* SnTiNi2 in Fm-3m: r2SCAN E_form -0.43 eV per atom [expt.: formation enthalpy -187 kJ/mol (298 K, direct reaction calorimetry)]
* PtCuAg in F-43m: PET-OMat-S (machine-learned potential) Hill shear modulus 21.18 GPa, aggregate Young's modulus Y (VRH) 59.97 GPa, elastic constant C11 145.0 GPa, elastic constant C12 105.2 GPa, elastic constant C44 22.10 GPa, Poisson's ratio (Voigt–Reuss–Hill average) 0.416
* OsRuNa2O6 in P21/c: r2SCAN average volume per atom 10.7 Å^3/atom
* SnCrCs2Cl6 in C2/c: r2SCAN+U+rVV10 calculated smallest valence-to-conduction band separation at the same k-point 0.90 eV
* BeThSi in I41md: r2SCAN+rVV10 net magnetic moment μ 0.00 μB/atom
* WTiC in P3m1: r2SCAN calculated band gap E_g 0.00 eV
* Ca2CrMoO6 in P21/c: r2SCAN+U net magnetic moment μ 0.00 μB/atom
* CsLiN2H4 in P6222: r2SCAN volumetric mass density 2.98 g/cm^3, E_compound − E_competing phases -11 meV per atom, cohesive energy (E_coh) 3.15 eV per atom
* ReLiN2 in P63/mmc: r2SCAN+rVV10 net magnetic moment μ 0.00 μB/atom
* Bi2CeLi in P4/nmm: r2SCAN+rVV10 volumetric mass density 8.51 g/cm^3, cohesive energy (E_coh) 3.58 eV per atom
* PbHfLu in P4/nmm: linear response in PBEsol λ 0.29
* cristobalite-type BPO4, +1.6% biaxial strain in the (001) plane: PBEsol electron effective mass 0.58 m0